Computed values

orthorhombic AuSi (space group Cmcm) by r2SCAN => net moment 0.00 μB/atom
anti-Ruddlesden–Popper Ca4As2O (space group I4/mmm), no spin by r2SCAN => density 3.42 g/cm³, cohesive energy 4.37 eV/atom
cubic Ti3Nb5 (space group Im-3m) by PBE => energy of formation 0.05 eV/atom
rhombohedral ScYAl2N4 (space group R3m) by RPBE => volume 11.0 Å³/atom
trigonal Rb2Sb2Al2O7 (space group P-3m1), on the lattice of K2Sb2Al2O7 by PBEsol => hole mass (harmonic mean over directions) 3.831 m_e
BaPd2P2 (space group P4/mmm) by AM05 (remark: doubtful: it includes the strain energy of another functional's geometry) => energy of formation -0.83 eV/atom
RbGeH3 (space group P21/m) by r2SCAN => density 2.83 g/cm³, energy above competing phases -36 meV/atom, cohesive energy 2.52 eV/atom
rhombohedral dibarium nitride (Ba2N) (space group R-3m), at 2 GPa by r2SCAN => computed band gap 0.00 eV; vs lab value: Ba2N (R-3m) at ambient pressure: band gap 0 eV (metallic, no gap)